When GaAl2As2Sb (P3m1) is calculated with HSE06 hybrid DFT, the softest optical mode frequency at q = 0 (negative if unstable) is 53.41 cm^-1.
We ran GGA-PBEsol on Sc3InAlN5 (I4mm) and found that its softest optical mode frequency at q = 0 (negative if unstable) is -68.81 cm^-1.
We ran r2SCAN meta-GGA on ZnGa2SnN4 (I-4) and found that its softest optical mode frequency at q = 0 (negative if unstable) is 161.0 cm^-1.
When Au8In (#139) is calculated with PET-OMat-S (machine-learned potential), the softest optical mode frequency at q = 0 (negative if unstable) is 44.96 cm^-1.
We ran SevenNet-0 (machine-learned potential) on SrSbPO6 (P312) and found that its softest optical mode frequency at q = 0 (negative if unstable) is 124.6 cm^-1.
When HfSeH2 (#160) is calculated with rev-vdW-DF2, the softest optical mode frequency at q = 0 (negative if unstable) is 145.1 cm^-1.
We ran GGA-PBEsol on La2Lu2In2O (I4/mmm) and found that its softest optical mode frequency at q = 0 (negative if unstable) is 68.65 cm^-1.
Experiment gives unstrained SiC (4H, P63mc) a refractive index of 2.698 (at 498 nm). Experiment gives unstrained SiC (6-layer polytype, P63mc) a size of the birefringence of 0.043 (at 589 nm, Thibault's sodium-light value). Experiment gives unstrained SiC (phase not stated) an electronic permittivity of 6.7 (table mostly at 300 K). When 27R-SiC (R3m) (+1.6% biaxial strain in the (0001) plane) is calculated with GGA-PBEsol, the softest optical mode frequency at q = 0 (negative if unstable) is 98.51 cm^-1, the average ε_∞ is 7.267, the n_∞ (orientational average) is 2.696 and the birefringence (n_e − n_o) is 0.027.
We ran DFT-LDA on ordered Ge0.5Sn0.5S (#38) and found that its softest optical mode frequency at q = 0 (negative if unstable) is -140.7 cm^-1.
When As4Se3Te3 (Cm) is calculated with PET-OMAD-S+D3(BJ) (machine-learned potential), the softest optical mode frequency at q = 0 (negative if unstable) is 54.21 cm^-1.
When RuCu2Ag (#216) is calculated with r2SCAN meta-GGA, the softest optical mode frequency at q = 0 (negative if unstable) is 142.1 cm^-1.
We ran PET-OMAD-S (machine-learned potential) on In3B2N5 (#12) and found that its softest optical mode frequency at q = 0 (negative if unstable) is -476.4 cm^-1.